Calculated properties

Crystal & Symmetry & Method & Remark & Computed band gap [eV] & measured \\
\hline
Ag$_{2}$ZrF$_{8}$ & P$\bar{3}$m1, No. 164 & r2SCAN meta-GGA & - & 0.9 & - \\
BePb$_{3}$S$_{4}$ & I$\bar{4}$2m, No. 121 & HSE03 & - & 0.7 & - \\
NaSb5Te8 & P2/m & r2SCAN+rVV10 & - & 0.3 & - \\
Ge2SeS & P21/m & HSE06 hybrid DFT & - & 1.5 & Ge2SeS (alloy, Pnma): band gap = 1.38 eV (polarised absorption and photoreflectance) \\
SnBi$_{4}$S$_{7}$ & Cm, No. 8 & LC-ωPBE & doubtful: the k-mesh, or the interpolation on it, may be too coarse & 5.1 & - \\
Sn$_{4}$Bi & P2$_{1}$/c, No. 14 & HSE06 hybrid DFT & - & 0.0 & - \\
ScHI2 & R3m & DFT-LDA & - & 1.8 & - \\
CsScSnI$_{6}$ & P312, No. 149 & HSE06 hybrid DFT & - & 3.0 & - \\